Bulk modulus: calculated and measured

Ca3AlSb3 (Pnma). Calculations give 41 GPa with r²SCAN and 43 GPa with r2SCAN+rVV10. In the lab it is 39.1 GPa (speed of sound).

CuSbS2 (Pnma). Calculations give 21 GPa with r²SCAN. Measurements give 49 GPa (single crystal, synchrotron single-crystal XRD in neon).

C15 ZrCo2 (Fd-3m). Calculations give 166.7 GPa with MACE-MPA-0 (machine-learned potential), 162.4 GPa with EAM (force field), 206.7 GPa with PBEsol, 165 GPa with r²SCAN and 159 GPa with PBE. Experiment gives 153 GPa.

Sr(NO3)2 (Pa-3). Calculations give 31.1 GPa with HSE06, 35.6 GPa with rev-vdW-DF2, 28.9 GPa with PBE, 28.6 GPa with B3LYP, 31.4 GPa with PBE0, 34.8 GPa with PBEsol, 17.2 GPa with RPBE and 39.3 GPa with r2SCAN+D3. Experiment gives 33.7 GPa (at 293 K) and 33.66 GPa (293 K, from ultrasonic elastic constants).

TaN (P-62m). Calculations give 333 GPa with r2SCAN+rVV10, 307 GPa with PBE, 326.5 GPa with PBEsol, 277.1 GPa with PET-MAD-S 1.6 (machine-learned potential), 327 GPa with r²SCAN, 308.2 GPa with PET-OMat-S (machine-learned potential), 328 GPa with the RPA on the bulk modulus (on r2SCAN's orbitals) and 345.7 GPa with LDA. Experiment gives 288 GPa (powder, synchrotron X-ray diffraction in a diamond anvil cell).

1T-TiTe2. Calculations give 37.77 GPa with vdW-DF3-opt1, 28 GPa with r2SCAN+D4, 33.02 GPa with r2SCAN+D3(BJ), 21 GPa with r²SCAN, 35.22 GPa with rev-vdW-DF2, 41.96 GPa with PBE+D3(BJ) and 31 GPa with r2SCAN+rVV10. In the lab it is 28.6 GPa (1T, CdI2-type trigonal, powder, high-pressure synchrotron XRD).

CuCr2Se4 (Fd-3m). Calculations give 80 GPa with r²SCAN. Experiment gives 82 GPa (powder, 300 K, diamond-cell X-ray diffraction in helium).

P3N5 (Imm2). Calculations give 150 GPa with PBE. Experiment gives 116 GPa (powder, synchrotron XRD in a diamond anvil cell to 32.6 GPa) and 130.3 GPa (powder, high-pressure XRD).

La3S4 (I-43d). Calculations give 92.1 GPa with LDA, 83.8 GPa with HSE06, 84.96 GPa with PBEsol, 74.7 GPa with PBE, 66.4 GPa with revPBE, 78.9 GPa with r²SCAN, 83.5 GPa with r2SCAN+rVV10 and 82.8 GPa with revPBE+D3. In the lab it is 74 GPa and 71.3 GPa (experimental value quoted in Table 1).

calcium titanate-type MgAl2O4. Calculations give 204.2 GPa with SevenNet-l3i5+D3(BJ) (machine-learned potential), 207.9 GPa with SevenNet-0+D3(BJ) (machine-learned potential), 218 GPa with r²SCAN, 208.4 GPa with PBEsol, 233.2 GPa with rigid-ion Morse (force field) and 208 GPa with AFQMC on the volume (with the RPA's size correction). In the lab it is 204 GPa (powder, X-ray diffraction in a helium-loaded diamond anvil cell) and 219 GPa (powder, synchrotron X-ray diffraction in a diamond anvil cell).

Ag2CrO4 (Pnma). Calculations give 66 GPa with r²SCAN and 74 GPa with r2SCAN+rVV10. Measurements give 52 GPa (powder, 295 K, X-ray diffraction in a diamond-anvil cell to 3.5 GPa).